Simulation summary

r2SCAN gives NaYO<sub>2</sub> (C2/c, monoclinic) (at 600 K) a lattice thermal conductivity of 2.7 W/(m K), an isotopically pure lattice thermal conductivity of 2.7 W/(m K), a lattice thermal conductivity in 100 nm grains of 2.3 W/(m K), a lattice thermal diffusivity of 0.94 mm²/s, an isochoric heat capacity of 2.91 MJ/(m³ K) and a heat capacity weighted anharmonic linewidth percent of frequency of 5.8.
HSE06 predicts that the (0001) LaTa<sub>7</sub>O<sub>19</sub> surface (P-6c2, hexagonal) (terminated by a half-occupied layer of O, with O beneath, from the bulk band edges) has a surface ionization energy of 10.11 eV.
r2SCAN+SOC predicts that NaTaN<sub>2</sub> (R-3m, rhombohedral) has a undoped conductivity over relaxation time (900 K) of 0.00083 ×10¹⁸ per Ω m s.
r2SCAN predicts that ScCrRh<sub>4</sub>Ga<sub>2</sub> (P4/mmm, tetragonal) has a nearest neighbours (Cr–Rh) of 2.61 Å, a nearest neighbours (Rh–Ga) of 2.61 Å and a nearest neighbours (Sc–Rh) of 2.68 Å.
r2SCAN+rVV10 gives RbCuAmS<sub>3</sub> (Cmcm, orthorhombic) a nearest neighbours (Cu–S) of 2.27 Å, a nearest neighbours (Am–S) of 2.69 Å and a nearest neighbours (Rb–S) of 3.31 Å.
In the lab, GdS2 (P21/c) shows a = 7.926 Å (diffraction, on the paper's own axes). In the lab, GdS2 (phase not stated) shows a density of 5.9 g/cm³ (pycnometry). PBEsol gives GdS<sub>2</sub> (P2<sub>1</sub>/c, monoclinic) a lattice constant a of 7.865 Å, a lattice constant b of 3.879 Å, a lattice constant c of 7.764 Å, a density of 6.207 g/cm³, a mean distance to the nearest neighbour of 2.554 Å and a β of the conventional cell of 90.02 °.
r2SCAN gives Mg3Rh2Ag2 (Cmmm) a unscreened plasma energy of free electrons of 5.56 eV, a least unscreened plasma energy over polarisations of 5.50 eV, a plasmonic quality −ε1/ε2 at 633 nm of 0.74, a sunlight absorbed by an opaque piece of 31 %, a daylight through a 10 nm film of 33 % and a width of hyperbolic range of 0.00 eV.
PBEsol gives Na<sub>2</sub>BeGeSe<sub>3</sub>S (P1, triclinic) (+1.5% biaxial strain in the (001) plane) a lowest optical phonon at the zone centre (negative if imaginary) of 61.76 cm⁻¹, a mean electronic relative permittivity of 5.772 and a long-wavelength refractive index (mean over directions) of 2.403.
r2SCAN gives Tb<sub>4</sub>PtGa<sub>12</sub> (Im-3m, cubic) a bulk modulus of 90 GPa.
r2SCAN gives Hf<sub>2</sub>In (P6<sub>3</sub>/mmc, hexagonal) a nearest neighbours (Hf–In) of 2.88 Å and a nearest neighbours (Hf–Hf) of 3.00 Å.
r2SCAN+rVV10 predicts that Ca<sub>2</sub>Bi<sub>3</sub> (Immm, orthorhombic) has a mean Bader basin volume (Ca) of 15.9 Å³ and a mean Bader basin volume (Bi) of 42.4 Å³.
r2SCAN gives Y<sub>3</sub>NiIn<sub>2</sub>Ga<sub>3</sub> (P-62m, hexagonal) an absorption of a small sphere in water (400 to 700 nm) of 13 μm²/μm³ and an absorption of a small sphere in water (700 to 1350 nm) of 4.6 μm²/μm³.
r2SCAN+SOC gives electron transport in cubic antiperovskite Rb<sub>3</sub>OBr (remark: The undoped crystal's own electrons and holes change the coefficient by 10 μV/K or more up to 10¹⁸ per cm³ at 900 K, and the second set's often at heavier doping and lower temperature too. Those values hang on the gap, and on giving electrons and holes the same relaxation time. r2SCAN usually makes a gap too narrow. HSE06 gives these bands a gap of 1.61 eV) a Seebeck coefficient at 900 K (doping 1e+18 per cm³) of -340 μV/K, a Seebeck coefficient at 900 K (doping 1e+19 per cm³) of -311 μV/K and a Seebeck coefficient at 900 K (doping 1e+20 per cm³) of -140 μV/K.
r2SCAN gives Ca10InNb5O24 (P1) an electron density of states mass of 3.6 m_e, an effective density of conduction states at 300 K of 1.7e+20 per cm³, a distance to the next conduction band of 0.17 eV, a hole mass of 11 m_e, a hole density of states mass of 9.3 m_e and an effective density of valence states at 300 K of 7.1e+20 per cm³.
r2SCAN gives Y<sub>2</sub>ZnGa<sub>8</sub> (P4/mmm, tetragonal) an interband ε2 (3 eV) of 14 and an interband ε2 (5 eV) of 6.8.
As measured, unstrained Ta2Co (I4/mcm) has a volume of 15.49 Å³/atom (diffraction). PET-MAD-S 1.6 (machine-learned potential) gives Ta<sub>2</sub>Co (I4/mcm, tetragonal) (+1% biaxial strain in the (110) plane) a volume of 15.5 Å³/atom.
r2SCAN+rVV10 predicts that C<sub>10</sub>H<sub>16</sub>N<sub>2</sub>O<sub>9</sub>S<sub>3</sub> (P-1, triclinic) has a mean electron effective mass of 17.00 m_e.
r2SCAN+U gives FeB<sub>2</sub>O<sub>4</sub> (P-1, triclinic) a shear modulus of 87.8 GPa, a Young's modulus of 226 GPa, a Poisson ratio of 0.29, a density of 4.14 g/cm³, a hydrostatic bulk modulus of 167 GPa and a universal anisotropy index of 1.3.
r2SCAN predicts that PbTc<sub>2</sub>O<sub>6</sub> (R-3m, rhombohedral) has a net magnetic moment of 0.00 μB/atom.
r2SCAN+rVV10 predicts that WOI2 (Pm) has a largest atomic moment of 0.39 μB, a magnetisation of 0.00 T and a lead of parallel spins over the best other order of -3 meV per magnetic atom.
PBEsol predicts that Ti<sub>3</sub>Ir<sub>2</sub>NiSi<sub>3</sub> (P-62m, hexagonal) has a bulk modulus of 212 GPa.
r2SCAN+rVV10 predicts that the 237Np Mössbauer spectrum of Na<sub>3</sub>La<sub>2</sub>NpTe<sub>6</sub> (C2/m, monoclinic) has an isomer shift against NpAl2 (Np) of 25 mm/s.
r2SCAN gives MgCd2HgS4 (I-42m) a lowest optical phonon at the zone centre (negative if imaginary) of 41.86 cm⁻¹, a mean electronic relative permittivity of 5.498 and a long-wavelength refractive index (mean over directions) of 2.345.
PBEsol predicts that Cl on the Br site (ClBr) (next to 3 Sc and 1 Y) in Y<sub>2</sub>Sc<sub>2</sub>BBr<sub>5</sub> (C2/m, monoclinic) (1 in 15) has a substitution energy of -0.38 eV.